We ran DFT-r2SCAN on HfNi6Al (space group P4/mmm) and found that its shear modulus is 94.5 GPa, its elastic modulus (E) is 245 GPa, its Poisson ratio is 0.30, its crystallographic density D_x is 9.85 g/cm³, its K is 201 GPa and its elastic anisotropy (universal index) is 0.88.

We ran DFT-r2SCAN on B6P (space group R-3m, #166) and found that its shear modulus is 203 GPa and its elastic modulus (E) is 460 GPa. In experiments on it, the shear modulus is 205 GPa (polycrystal, derived from nanoindentation modulus and X-ray bulk modulus) and the Young's modulus is 454 GPa (polycrystal, nanoindentation).

We ran DFT-r2SCAN on PdCuZn2 (space group P4/mmm) and found that its shear modulus is 42.3 GPa, its elastic modulus (E) is 116 GPa, its Poisson ratio is 0.37, its crystallographic density D_x is 9.40 g/cm³, its K is 146 GPa and its elastic anisotropy (universal index) is 3.3.

We ran DFT-r2SCAN on the Ca-Au-In compound CaAuIn (space group P-62m, #189) and found that its shear modulus is 23.0 GPa, its elastic modulus (E) is 61.6 GPa, its Poisson ratio is 0.34, its crystallographic density D_x is 8.20 g/cm³, its K is 62.2 GPa and its elastic anisotropy (universal index) is 1.8.